Simulation summary

Formula; Symmetry; Case; experiment; Method; Remark; Result
Sc2Ru4GaAl; P4/mmm; Sn substituting for Ga, 1 in 4; -; MVS; -; density of states within about 0.4 eV of the Fermi energy 0.963 states/eV per atom
a-Ga2O3; -; P_Ga defect, site-averaged; -; DFT-HSE06; "this method missed its lab check; a learned potential made the glass"; "vertical (Franck–Condon) 0 → +1 transition level above the VBM 0.53 eV; vertical charge transition level below the CBM, charge 0 to +1 3.23 eV; vertical (Franck–Condon) -1 → 0 transition level above the VBM 2.32 eV; vertical charge transition level below the CBM, charge -1 to 0 1.43 eV"
C54 titanium disilicide(311) slab; Fddd; -; -; DFT-r2SCAN; -; surface energy σ 1.82 J/m^2
AgCaP; P21/m; -; -; DFT-r2SCAN; -; "shear modulus 44.8 GPa; Young's modulus 112 GPa; Poisson's ratio (μ) 0.25; volumetric mass density 4.97 g cm⁻³; bulk modulus of elasticity 73.0 GPa; universal anisotropy index A^U 0.03"
alpha-bismuth sesquioxide; P21/c; ε_[100] = +2%, uniaxial; unstrained Bi2O3 (P21/c): volume 16.47 Å³/atom (diffraction); SevenNet-l3i5 (machine-learned potential); -; volume per atom 17.2 Å3/atom
HfRu5Al4; P4/mmm; -; -; DFT-r2SCAN; -; product of resistivity and electron mean free path along the least favourable axis 16.0 ×10⁻¹⁶ Ω m²
CH7ClCuN2O6; Pnma; -; -; r²SCAN+rVV10; -; "pressure derivative of the band gap -28.5 meV/GPa; computed bandgap volume deformation potential αV 0.62 eV; computed direct-gap volume deformation potential aV 0.20 eV; logarithmic volume derivative of the magnetic moment 0.07; bulk modulus of elasticity 21.6 GPa"
Ag2MgCa; P4/mmm; -; -; DFT-r2SCAN; -; "Ca 3d PDOS at EF (states/eV/Ca atom) 0.47; Ag 4d PDOS at EF (states/eV/Ag atom) 0.027"
MgRuIr2Ga4; R-3m; -; -; DFT-r2SCAN; -; "shear modulus 56.2 GPa; Young's modulus 152 GPa; Poisson's ratio (μ) 0.36; volumetric mass density 11.5 g cm⁻³; bulk modulus of elasticity 178 GPa; universal anisotropy index A^U 1.2"
Mn4ZrCaSi4; P4/mmm; -; -; DFT-r2SCAN; -; total magnetic moment per atom 0.00 μB per atom
CdBeSeTe; I212121; -; -; DFT-r2SCAN; -; "volumetric mass density 5.414 g cm⁻³; mean NN distance 2.426 Å; lattice parameter a 5.934 Å; b 6.001 Å; unit-cell parameter c 11.30 Å; Be-site bond length averaged over the 4 nearest neighbours 2.363 Å"
LaIrSn; Pnma; -; -; DFT-r2SCAN; -; "Im ε_inter at ħω = 3 eV 14; Im ε_inter at ħω = 5 eV 11"
In3Pt2Sc3; P-62m; -; -; DFT-r2SCAN; -; "absolute value of eQV_zz/h at the indium nucleus 180 MHz; highest zero-field quadrupole resonance frequency of the In nuclei 29.1 MHz"
C6H5BrN2; P21/c; -; -; r²SCAN+rVV10; -; "principal EFG component Vzz at the Br site 5.93 ×10²¹ V/m²; ηQ(Br) 0.21; absolute value of eQV_zz/h at the bromine nucleus 44.3 MHz; highest zero-field quadrupole resonance frequency of the Br nuclei 22.3 MHz"
Zn7Au2Cu2; C2/m; -; -; DFT-r2SCAN; -; second-order elastic constant C46 6.2 GPa
Fe2Rh5Pd; I4/mmm; -; -; DFT-r2SCAN; -; E_f -0.09 eV per atom
C5H3NO5; C2/c; -; -; r²SCAN + spin-orbit coupling; -; r2SCAN Eg w/ SOC 2.53 eV
4H-carborundum; -; nearest-neighbor As_Si–S_C pair; -; DFT-HSE06; -; "binding energy for p-type limit, EF = Ev (isolated defects minus complex) -1.51 eV; binding energy for EF = Ev + Eg/2 (isolated defects minus complex) -1.17 eV; binding energy for n-type limit, EF = Ec (isolated defects minus complex) 1.03 eV; binding energy for neutral defects (isolated defects minus complex) 1.03 eV"
AlGa3N4; Pm; -; -; DFT-r2SCAN; -; "convex hull distance ΔE_hull 4 meV/atom; cohesive energy per atom 4.80 eV per atom; volumetric mass density 5.45 g cm⁻³"
2H delafossite silver cobaltite; -; temperature: 600 K; -; r²SCAN+U; -; "κ-weighted median phonon group velocity for transport along the least conductive direction 3.8 km/s; median phonon lifetime (heat-carrying modes, minimum-κ direction) 11 ps"
Fe2BaSe4; I4/m; -; -; DFT-r2SCAN; -; "principal EFG component Vzz at the Se site -10.4 ×10²¹ V/m²; ηQ(Se) 0.24"
Zn8Ti7MoN16; P1; -; -; r²SCANh; -; total magnetic moment per atom 0.00 μB per atom
lithium decahydrodecaborate; P6422; holes in the valence band; -; r²SCAN + spin-orbit coupling; The holes are so heavy that they may hop rather than move in bands, which the calculation assumes; "Seebeck coefficient at 600 K and a carrier concentration of 1e+18 cm⁻³ 884 μV K⁻¹; Seebeck coefficient at 600 K and a carrier concentration of 1e+19 cm⁻³ 686 μV K⁻¹; Seebeck coefficient at 600 K and a carrier concentration of 1e+20 cm⁻³ 488 μV K⁻¹; Seebeck coefficient at 600 K and a carrier concentration of 1e+21 cm⁻³ 293 μV K⁻¹"
SrAg4Zn; P-6m2; -; -; rMS-RPBEl; -; volume per atom 21.3 Å3/atom
HfZr2FeRh2Al3; Amm2; -; -; DFT-r2SCAN; -; largest sphere-integrated spin magnetic moment 1.99 Bohr magnetons
NiIr3La2P4; P-4m2; -; -; MS-PBEl; -; density of states within about 0.4 eV of the Fermi energy 0.548 states/eV per atom
Ti5CN4; R-3m; -; -; DFT-r2SCAN; -; "ρa(300 K) 19 μΩ cm; resistivity ρc at T = 300 K 20 μΩ cm"
Al3BC3; P63cm; V_C defect, 6c site (0.33, 0, 0.02); -; DFT-HSE06; further charges may be stable; "charge-state transition level (+2/+1) referenced to the VBM 1.31 eV; charge-state transition level (+1/0) referenced to the VBM 1.73 eV; charge-state transition level (+1/0) under the CBM 0.85 eV; charge-state transition level (0/-1) referenced to the VBM 2.49 eV; charge-state transition level (0/-1) under the CBM 0.08 eV"
Ba2K3N; P-3m1; -; -; DFT-r2SCAN; -; "minimum ħω_p over polarizations 0.59 eV; ratio of the second-largest to the largest principal plasma energy 1; solar absorptance of a flat surface 48 %; visible light transmittance of a film 10 nm thick 81 %; negative of the ratio of the real to the imaginary part of the permittivity at 633 nm 0.53; reflectivity at 633 nm 36 %"
gold monofluoride; P21/m; temperature: 300 K; -; r²SCAN+rVV10; -; "κ-weighted median phonon group velocity for transport along the least conductive direction 0.73 km/s; median phonon lifetime (heat-carrying modes, minimum-κ direction) 10 ps"
Ta10Al6B; P-31m; -; -; DFT-r2SCAN; -; "abs. cross section per particle volume (small sphere in water, 400–700 nm) 13 μm²/μm³; abs. cross section per particle volume (small sphere in water, 700–1350 nm) 4.4 μm²/μm³"
ZrPoS; P3m1; -; -; r²SCAN+rVV10; -; N(EF) with SOC 0.34 per eV per atom